Calculated properties

crystal; symmetry; system; experiment; method; formation energy [eV/atom]
Y₂Co₄SiGe; C2/m; 2 + 2 superlattice; -; SevenNet-0 (machine-learned potential); -0.6
NaScPaSe₄; Imma; -; -; r²SCAN+rVV10; -1.7
C5Si3; Cm; -; -; GGA-PBEsol; 0.1
Ti₂InN; R3̄m; -; -; HSE06; -1.1
Sr₂ZrTiN₄; P4/nmm; -; -; HSEsol; -1.5
Mg12PdIn3; P4/mmm; -; -; r²SCAN; -0.2
α-tellurium dioxide; P4₁2₁2; -; formation enthalpy -1.115 eV/atom (298.15 K); vdW-DF3-opt2; -1.1
Zn3Mn4N8; P3m1; -; -; r²SCAN; -0.1